Crystal  Space group  Case  Theory  Result  measured
Heusler InPd2Lu  -  -  PET-OMAD-S (machine-learned potential)  lowest optical phonon at the zone centre (negative if imaginary) 81.74 cm⁻¹; mean linear thermal expansion coefficient at 300 K 16.60 10⁻⁶/K; mean Grüneisen parameter at 300 K 2.558; heat capacity at constant pressure at 300 K 101.44 J/(mol K); entropy at 298.15 K 181.04 J/(mol K)  -
L21 InCu2Ti  -  -  PBEsol  lowest optical phonon at the zone centre (negative if imaginary) 137.5 cm⁻¹; mean linear thermal expansion coefficient at 300 K 13.12 10⁻⁶/K; mean Grüneisen parameter at 300 K 1.959; heat capacity at constant pressure at 300 K 98.32 J/(mol K); entropy at 298.15 K 142.08 J/(mol K)  -
hcp Lu  -  -  PBEsol  lowest optical phonon at the zone centre (negative if imaginary) 72.34 cm⁻¹; mean linear thermal expansion coefficient at 300 K 8.824 10⁻⁶/K; thermal expansion coefficient across the c axis at 300 K 5.758 10⁻⁶/K; thermal expansion coefficient along the c axis at 300 K 14.96 10⁻⁶/K; mean Grüneisen parameter at 300 K 0.861; heat capacity at constant pressure at 300 K 25.86 J/(mol K)  linear thermal expansion coefficient 9.9 10⁻⁶/K (hexagonal), linear thermal expansion coefficient 4.8 10⁻⁶/K (in the basal plane, 295 K, CRC Handbook rare-earth table), linear thermal expansion coefficient 20 10⁻⁶/K (along c, 293 K), Grüneisen parameter 1.15 (hcp), heat capacity 26.9 J/(mol K) (298.15 K, evaluated compilation)
wurtzite AlN  P63mc  at 5 GPa  PBEsol  lowest optical phonon at the zone centre (negative if imaginary) 235.3 cm⁻¹; mean linear thermal expansion coefficient at 300 K 2.521 10⁻⁶/K; thermal expansion coefficient across the c axis at 300 K 2.770 10⁻⁶/K; thermal expansion coefficient along the c axis at 300 K 2.023 10⁻⁶/K; mean Grüneisen parameter at 300 K 0.688; heat capacity at constant pressure at 300 K 29.90 J/(mol K)  AlN (P63mc) at ambient pressure: linear thermal expansion coefficient 4 10⁻⁶/K (298 to 473 K), linear thermal expansion coefficient 4.2 10⁻⁶/K (along c, 293 to 1073 K), heat capacity 30.4 J/(mol K); AlN (wurtzite, P63mc) at ambient pressure: linear thermal expansion coefficient 5.3 10⁻⁶/K (in the basal plane, 293 to 1073 K, X-ray diffraction)
GaSrGeH  P3m1  -  PBEsol  lowest optical phonon at the zone centre (negative if imaginary) 118.9 cm⁻¹; mean linear thermal expansion coefficient at 300 K 14.67 10⁻⁶/K; thermal expansion coefficient across the c axis at 300 K 10.69 10⁻⁶/K; thermal expansion coefficient along the c axis at 300 K 22.64 10⁻⁶/K; mean Grüneisen parameter at 300 K 1.234; heat capacity at constant pressure at 300 K 78.64 J/(mol K)  -
ordered Cd0.5Zn0.5Se  R3m  -  PET-OMAD-S (machine-learned potential)  lowest optical phonon at the zone centre (negative if imaginary) 42.45 cm⁻¹; mean linear thermal expansion coefficient at 300 K 6.081 10⁻⁶/K; mean Grüneisen parameter at 300 K 0.638; heat capacity at constant pressure at 300 K 47.96 J/(mol K); entropy at 298.15 K 79.18 J/(mol K)  -
AuCd-type PtMo  -  -  PET-OMAD-S (machine-learned potential)  lowest optical phonon at the zone centre (negative if imaginary) 95.46 cm⁻¹; mean linear thermal expansion coefficient at 300 K 6.621 10⁻⁶/K; mean Grüneisen parameter at 300 K 2.163; heat capacity at constant pressure at 300 K 47.86 J/(mol K); entropy at 298.15 K 65.52 J/(mol K)  -
AlRu  P2_13  -  PBEsol  lowest optical phonon at the zone centre (negative if imaginary) 117.7 cm⁻¹; mean linear thermal expansion coefficient at 300 K 7.680 10⁻⁶/K; mean Grüneisen parameter at 300 K 1.722; heat capacity at constant pressure at 300 K 45.84 J/(mol K); entropy at 298.15 K 51.92 J/(mol K)  -